Calculated properties

Calculations on ZnIrLa2C (P4/mmm, tetragonal) with r²SCAN yield a calculated band gap of 0.00 eV.
With HSE06, we obtain for As2Ge3S3Te3 (R3m, rhombohedral) (in the Sc2Ge3S3Te3 lattice) a calculated band gap of 0.00 eV.
Calculations on C16H17N (P2_1, monoclinic) with HSE06 yield a calculated band gap of 4.98 eV.
With HSE06, we obtain for MnSrNa2I6 (R3, rhombohedral) a calculated band gap of 4.43 eV.
Calculations on Mn4HgS8 (P-1, triclinic) with HSE06 yield a calculated band gap of 0.59 eV.
When MoCdTeO6 (P-421m) is measured, the band gap is 3.59 eV (tetragonal). With HSE06, we obtain for MoCdTeO6 (P-42_1m, tetragonal) a calculated band gap of 4.32 eV.
Calculations on Ag2Mg2RbKTe4 (C222, orthorhombic) with GW (G0W0 from PBE) yield a calculated band gap of 2.32 eV.
With PBE0, we obtain for Sn3Ge3Se2Te4 (Cm, monoclinic) (remark: doubtful: the cell's symmetry or starting geometry may have kept it from a lower structure) a calculated band gap of 1.00 eV.
Calculations on Li2Fe3VO8 (R-3m) with HSE06 yield a calculated band gap of 2.28 eV.
With r²SCAN, we obtain for Mn2CuAl3 (P4/mmm) a calculated band gap of 0.00 eV.
Calculations on BaIn4Se7 (Pmn21) with r²SCAN+rVV10 yield a calculated band gap of 1.65 eV.
With HSE06+D3, we obtain for CH4N2S (P2_12_12, orthorhombic) (P = 0.5 GPa) a calculated band gap of 4.28 eV.
Calculations on In2AsBi (I-42d, tetragonal) with rev-vdW-DF2 yield a calculated band gap of 0.00 eV.
With HSE03+SOC, we obtain for ZnNaCs2F6 (Fm-3m, cubic) a calculated band gap of 0.00 eV.
Experiment gives Al5C3N (alloy, P63/mmc) a band gap of 2.2 eV. Calculations on Al5C3N (P63mc) with GW (G0W0 from PBEsol) yield a calculated band gap of 1.65 eV.
Calculations on Sm2Se3O9 (P-1, triclinic) with r²SCAN (remark: 4f levels left out) yield a calculated band gap of 4.33 eV.
Calculations on Y2CaGe4O12 (Cmme, orthorhombic) with r²SCAN yield a calculated band gap of 4.10 eV.
Calculations on HfZr2S5Te (P1) (+1% biaxial strain in the (001) plane) with rev-vdW-DF2 yield a calculated band gap of 0.62 eV.
Calculations on C3H7NO2 (Pna2_1, orthorhombic) with HSE06 yield a calculated band gap of 6.93 eV.
With OFR2, we obtain for CrW2ZrN2 (P4mm, tetragonal) a calculated band gap of 0.00 eV.
Calculations on CuK6F12 (R-3, rhombohedral) with HSE06 yield a calculated band gap of 3.02 eV.
Calculations on NbAlO4 (I-4m2, tetragonal) (initial space group Imm2) with r²SCAN+D3(BJ) yield a calculated band gap of 2.12 eV.
Calculations on In3O3N (R-3m, rhombohedral) with HSE06 yield a calculated band gap of 1.34 eV.
Calculations on LaBN2 (R-3m, rhombohedral) with MS2 yield a calculated band gap of 2.89 eV.
Calculations on PbHg2ZnTe4 (R3m) with HSE06 yield a calculated band gap of 0.84 eV.
With mTASK, we obtain for Hg4SeS3 (Cmmm) a calculated band gap of 0.00 eV.
Calculations on MoTa2Ti2ZrO14 (P2_1/m, monoclinic) with HSE06 yield a calculated band gap of 2.82 eV.
Calculations on Pt4RuTa (F-43m, cubic) with PBEsol+DMFT yield a calculated band gap of 0.00 eV.
Calculations on Ga3TiO6 (R-3m) with r²SCAN+U yield a calculated band gap of 0.00 eV.
With HSE06+D3(BJ), we obtain for Ti2WTaS8 (P3m1, trigonal) a calculated band gap of 0.00 eV.
Calculations on Zr3C (Immm, orthorhombic) (in the Ti3C lattice) with HISS yield a calculated band gap of 0.00 eV.
In experiments on unstrained PbO2 (β, P42/mnm), the optical gap is 1.7 eV. Calculations on pyrite-type PbO2 (Pa-3, cubic) (+3% uniaxial strain parallel to [111]) with HSE06 yield a calculated band gap of 0.00 eV.